compound; space group; functional; remark; result; observed
orthorhombic PbCsPO4; Pnma; HSE06 hybrid DFT; -; "calculated minimum direct band gap 5.36 eV; calculated Eg (with SOC) 4.68 eV; calculated min. direct gap (incl. SOC) 4.81 eV"; -
Pm-3m KTaO3(110) on Fddd BaAu2P4(001); -; r2SCAN+rVV10; -; smallest cross-interface atomic separation 1.62 Å; -
ErAuSn(110) deposited on CuGaSe2(110); -; r2SCAN+rVV10 with HSE06 band edges; 4f levels left out; "valence band step from CuGaSe2 to ErAuSn 0.993 eV; conduction band step from CuGaSe2 to ErAuSn -0.344 eV"; -
triclinic YPSe2S2; P-1; r2SCAN+rVV10; -; "E_above_hull 13 meV/atom; cohesive energy Ec 4.34 eV per atom; mass density 3.71 g/cm³"; -
monoclinic lithium tetrachlorogallate; P21/c; r2SCAN meta-GGA; -; "E_above_hull 0.0 meV/atom; cohesive energy Ec 3.21 eV per atom; mass density 2.45 g/cm³"; -
triclinic C14H12F3NO4; P-1; r2SCAN+rVV10; -; "n(N 2p) per atom summed over filled states 3.6; mean energy of the filled nitrogen 2p states measured from the valence band edge -4.15 eV; n(F 2p) per atom summed over filled states 5.2; mean energy of the filled fluorine 2p states measured from the valence band edge -6.49 eV"; -
ZrTe3(001)/RbPrSe2(10-14) interface; -; r2SCAN+rVV10; this method failed a lab check: work of separation; ideal work of separation 0.362 J/m^2; -
Hf4VS8Te2; P3m1; HSE06 hybrid DFT; -; "DOS near EF (about ±0.4 eV) 0.130 states/eV per atom; spin polarization near EF 25.36 %; max. atomic spin moment ms 1.789 μB"; -
trigonal SnV8Hf3; P3m1; r2SCAN meta-GGA; -; largest local spin moment inside an integration sphere 1.45 μB; -
Sr2HfO3F2; P4/nmm; r2SCAN meta-GGA; -; "one-third of the trace of the high-frequency dielectric tensor 3.021; long-wavelength index of refraction (isotropic average) 1.738; refractive index difference ne − no -0.056"; -
trigonal Ni2CaF6; P-31m; r2SCAN+U; -; heat of formation -2.94 eV per atom; -
monoclinic gold trichloride; P21/c; HSE06+D3; -; atomic volume 28.5 Å3/atom; volume 26.81 Å³/atom (diffraction)